Simulation summary

Mg₆NiFeO₈ (Pmmm); HSE06 hybrid DFT; calculated band gap: 3.24 eV
EuReH₉ (Cmcm); HSE06 hybrid DFT; calculated band gap: 2.52 eV
Y4InGaN6 (P2/m), on the lattice of Sc4InGaN6; TPSSh; calculated band gap: 1.44 eV
antimony(III) fluoride (Ama2), at a pressure of 0.5 GPa; GW (G₀W₀@PBEsol); calculated band gap: 6.79 eV [experiment: SbF3 (Ama2) at ambient pressure: optical gap 4.3 eV (UV-vis-NIR absorption edge)]
MnSnSb (Fmmm); HSE06 hybrid DFT; calculated band gap: 0.00 eV
TaRhNiCu (I4̄m2), (100)-oriented surface, film thickness 3.8 Å; HSE06 hybrid DFT; calculated band gap: 0.00 eV
Ga₂Al₂As₃Sb (R3m), same cell size and shape as Ga₂Al₂P₃Sb; GW (G₀W₀@HSE06); calculated band gap: 1.38 eV
Nb₃C₂HS (P3̄m1); r2SCAN meta-GGA; calculated band gap: 0.00 eV
Zn₂AsAt (I4̄2d); r2SCAN+rVV10; calculated band gap: 1.20 eV
Fe₃Co₃Ga₂B (P6̄2m); r2SCAN meta-GGA; calculated band gap: 0.00 eV
BaLa₂In₂Se₇ (Pbam), structure from r2SCAN with the rVV10 vdW correction; G₀W₀@r2SCAN, plus r2SCAN's shift by spin-orbit coupling; calculated band gap: 1.82 eV
PrTmS₃ (P2₁/m); HSE06 hybrid DFT (remark: 4f levels left out); calculated band gap: 1.39 eV
Ca5FePb3 (P63/mcm); r2SCAN meta-GGA; calculated band gap: 0.00 eV
cobaltous hydroxide (C2/m); HSE06 hybrid DFT; calculated band gap: 4.11 eV
Mo₂GaC MAX phase (P6₃/mmc), (101̄0)-oriented surface, film thickness 13.1 Å; DFT (PBEsol); calculated band gap: 0.00 eV [experiment: bulk Mo2GaC (P63/mmc): band gap 0 eV (a metal, no gap)]
BaTcBr6 (C2/m); HSE06 hybrid DFT; calculated band gap: 2.22 eV
MnRuAl₂ (P4/mmm); r2SCAN meta-GGA; calculated band gap: 0.00 eV
HfGa₂Al (I4/mmm), same cell size and shape as TaGa₂Al; TM; calculated band gap: 0.00 eV
cubic perovskite SrFeO3 (Pm-3m); r2SCAN meta-GGA; calculated band gap: 0.00 eV [experiment: SrFeO3 (Pm-3m): band gap 0.0 eV (film, ellipsometry)]
Cu2Au2Ag (C2/c), +1.5% biaxial strain in the (001) plane; v2-sregTM; calculated band gap: 0.00 eV
Sr₂YPd₄Ge₃ (P4̄m2); r2SCAN meta-GGA; calculated band gap: 0.00 eV
Be₂ScSbO₆ (R3̄); HSE06 hybrid DFT; calculated band gap: 5.84 eV
Ca₄As₂BrI (R3̄m); HSE06 hybrid DFT; calculated band gap: 2.25 eV
Y-124 (Cmmm); PBE0; calculated band gap: 0.00 eV